Simulation summary

Calculations on Mn3B4 (space group Immm, No. 71) with PBEsol+DMFT yield an electronic heat capacity coefficient γ of 63.805 mJ/(mol K²).
Calculations on V5Si (space group Cmmm, No. 65) (pressure: 4.5 GPa) with PBEsol+DMFT yield an electronic heat capacity coefficient γ of 17.388 mJ/(mol K²).
Calculations on B2 HfRu (space group Pm-3m) with PBEsol+DMFT yield an electronic heat capacity coefficient γ of 0.942 mJ/(mol K²).
Experiment gives TiSi2 (face-centred orthorhombic, Fddd) a Sommerfeld coefficient of 3.36 mJ/(mol K²) (single crystal, low-temperature heat capacity). With PBEsol+DMFT, we obtain for C49-titanium disilicide (TiSi2) an electronic heat capacity coefficient γ of 1.815 mJ/(mol K²).
Calculations on Ni2Ga2Si (space group P-3m1, No. 164) with PBEsol+DMFT yield an electronic heat capacity coefficient γ of 3.040 mJ/(mol K²).
With PBEsol+DMFT, we obtain for the (100) surface of Co3Ag2Al (space group C2/m) (12.2 Å film) an electronic heat capacity coefficient γ of 126.06 mJ/(mol K²).
In experiments on MoC (phase not stated), the Sommerfeld coefficient is 4.4 mJ/(mol K²) (nearly stoichiometric, composition closest to 1:1). With PBEsol+DMFT, we obtain for molybdenum monocarbide (MoC) (space group Cmcm, No. 63) an electronic heat capacity coefficient γ of 2.584 mJ/(mol K²).
With PBEsol+DMFT, we obtain for HfNbC2 (space group R-3m, No. 166) an electronic heat capacity coefficient γ of 3.192 mJ/(mol K²).
Calculations on the (100) WRh2Co surface (space group Ama2, No. 40) (8.5 Å thick film) with PBEsol+DMFT yield an electronic heat capacity coefficient γ of 19.056 mJ/(mol K²).
In experiments on Pt0.5Ni0.5 (alloy, disordered fcc, Fm-3m), the Sommerfeld coefficient is 12.81 mJ/(mol K²) (polycrystal, disordered, low-temperature specific heat). Calculations on L10 NiPt (space group P4/mmm, No. 123) with PBEsol+DMFT yield an electronic heat capacity coefficient γ of 13.594 mJ/(mol K²).
With PBEsol+DMFT, we obtain for CrRu2MoN4 (space group P-3m1, No. 164) an electronic heat capacity coefficient γ of 27.376 mJ/(mol K²).
Calculations on Ti3VRu2Si4 (space group Amm2, No. 38) (-1.5% uniaxial deformation along [010]) with PBEsol+DMFT yield an electronic heat capacity coefficient γ of 41.11 mJ/(mol K²).
With PBEsol+DMFT, we obtain for SrNiSn3 (space group Fmm2, No. 42) an electronic heat capacity coefficient γ of 4.165 mJ/(mol K²).
Measurements on NbC (Fm-3m) find a Sommerfeld coefficient of 3 mJ/(mol K²) (from the normal state's heat capacity, on a pressed powder). With PBEsol+DMFT, we obtain for columbium carbide (NbC) (space group P-6m2, No. 187) an electronic heat capacity coefficient γ of 4.298 mJ/(mol K²).
With PBEsol+DMFT, we obtain for Mo6PtAl (space group Pm-3, No. 200) an electronic heat capacity coefficient γ of 10.384 mJ/(mol K²).
Calculations on PdGeSe4 (space group P2/m, No. 10) with PBEsol+DMFT yield an electronic heat capacity coefficient γ of 2.346 mJ/(mol K²).
With PBEsol+DMFT, we obtain for the (010) Sc5MoN6 surface (space group C2/m, No. 12) (4.7 Å thick film) an electronic heat capacity coefficient γ of 13.70 mJ/(mol K²).
Calculations on LiMoPO (space group Pmma, No. 51) (biaxial ε_∥ = -2.4%, (100) plane) with PBEsol+DMFT yield an electronic heat capacity coefficient γ of 13.720 mJ/(mol K²).
Calculations on Pt2Ni3 (space group Immm, No. 71) with PBEsol+DMFT yield an electronic heat capacity coefficient γ of 45.795 mJ/(mol K²).
Calculations on Ti3RuCoCu (space group I4/mmm, No. 139) ((001) plane strained biaxially by +1.5%, remaining dimensions unchanged) with PBEsol+DMFT yield an electronic heat capacity coefficient γ of 23.388 mJ/(mol K²).
With PBEsol+DMFT, we obtain for Ti4Fe5Ga (space group P4/mmm) an electronic heat capacity coefficient γ of 9.61 mJ/(mol K²).
Calculations on Zr6FeBi2 (space group P-62m, No. 189) with PBEsol+DMFT yield an electronic heat capacity coefficient γ of 24.723 mJ/(mol K²).
With PBEsol+DMFT, we obtain for the (010) surface of Ta2MoN3 (space group Pmc21) (8.9 Å film) an electronic heat capacity coefficient γ of 11.844 mJ/(mol K²).
With PBEsol+DMFT, we obtain for MnFeGe2 (space group P4/mmm, No. 123) (biaxial ε_∥ = -2.25%, (100) plane) an electronic heat capacity coefficient γ of 14.216 mJ/(mol K²).
Calculations on LaLuCo2Si2 (space group Imma, No. 74) with PBEsol+DMFT yield an electronic heat capacity coefficient γ of 7.122 mJ/(mol K²).
With PBEsol+DMFT, we obtain for WRuB4 (space group P-6m2, No. 187) an electronic heat capacity coefficient γ of 4.704 mJ/(mol K²).
Calculations on VSn2TaTe7Se (space group Pm, No. 6) with PBEsol+DMFT yield an electronic heat capacity coefficient γ of 15.97 mJ/(mol K²).
With PBEsol+DMFT, we obtain for the (001) Co8In surface (space group I4/mmm, No. 139) (5.3 Å thick film) an electronic heat capacity coefficient γ of 322.56 mJ/(mol K²).
With PBEsol+DMFT, we obtain for MoVP (space group P-62m) an electronic heat capacity coefficient γ of 7.200 mJ/(mol K²).
Calculations on Ti3Ir2Zn3 (space group P-62m, No. 189) with PBEsol+DMFT yield an electronic heat capacity coefficient γ of 11.872 mJ/(mol K²).
With PBEsol+DMFT, we obtain for Ti3InO (space group Cmcm, No. 63) an electronic heat capacity coefficient γ of 9.765 mJ/(mol K²).
With PBEsol+DMFT, we obtain for Cr10MnCu (space group C2/m) an electronic heat capacity coefficient γ of 59.74 mJ/(mol K²).